First-principles data

Within r²SCAN, K<sub>2</sub>CaPdF<sub>6</sub> [R-3] is found to have a largest atom-resolved magnetic moment of 1.43 μB, a J<sub>s</sub> of 0.00 T and an energy of the lowest non-ferromagnetic order relative to the ferromagnetic state of -2 meV per magnetic atom.
Rb<sub>2</sub>AgAsCl<sub>6</sub> [I4/m] was studied in r²SCAN+rVV10, where its E<sub>f</sub> equals -1.45 eV atom⁻¹.
Within r²SCAN+rVV10, Y<sub>3</sub>SbTe<sub>3</sub> [R3m] is found to have a crystal density of 5.52 g/cm³, an energy relative to the most stable decomposition products of 83 meV atom⁻¹ and an atomization energy per atom of 4.86 eV atom⁻¹.
Na<sub>8</sub>S<sub>3</sub>O [Pm-3m] was studied in PBE, where its incompressibility equals 30 GPa.
Within r²SCAN, CsSrAu4 [P6/mmm] is found to have an atomic volume of 29.4 Å³/atom.
Within r²SCAN+rVV10, KSiF<sub>5</sub>·H<sub>2</sub>O [Cmme] is found to have an atomic volume of 11.4 Å³/atom.
Within LDA, CsCl-type ScAg (remark: without LO-TO splitting) is found to have a highest phonon wavenumber at q = 0 (without LO–TO splitting) of 182 cm⁻¹.
PdCuSn2 [P-3m1] was studied in PBEsol, where its C<sub>13</sub> equals 80.88 GPa, its C<sub>33</sub> equals 170.3 GPa, its C<sub>44</sub> equals 63.32 GPa, its free-carrier plasma energy averaged over all directions equals 7.301 eV, its free-carrier plasma energy in the ab plane equals 7.794 eV and its c-axis unscreened plasma energy equals 6.199 eV.
Within PBE, Al<sub>3</sub>In [Pm-3m] is found to have a calculated VBM–CBM gap of 0.00 eV.
antifluorite Li<sub>2</sub>S was studied in PBEsol (remark: without LO-TO splitting), where its highest phonon wavenumber at q = 0 (without LO–TO splitting) equals 386 cm⁻¹. Experimentally, it has a highest zone-centre phonon of 373 cm⁻¹ (powder, Raman spectroscopy).
Within r²SCAN+D4, PH2Cl3 [R-3] (no spin) is found to have a crystal density of 1.89 g/cm³.
Within r²SCAN, TlIn<sub>3</sub>Te<sub>6</sub> [Cm] is found to have a calculated minimum direct band gap of 0.86 eV.
Pd<sub>7</sub>Ga [P-6m2] was studied in PBE, where its magnetization M equals 0.00 Bohr magnetons per atom.
Within PET-OMAD-S (machine-learned potential), LuAuGe [P6<sub>3</sub>mc] is found to have an atomic volume of 19.5 Å³/atom. Experiment gives it a volume of 19.68 Å³/atom (diffraction).
Within r²SCAN, AcGaGe [I4<sub>1</sub>md] is found to have an atomic volume of 25.7 Å³/atom.
Within PBEsol, AgAu [P3m1] is found to have a room-temperature resistivity of 2.6 micro-ohm cm.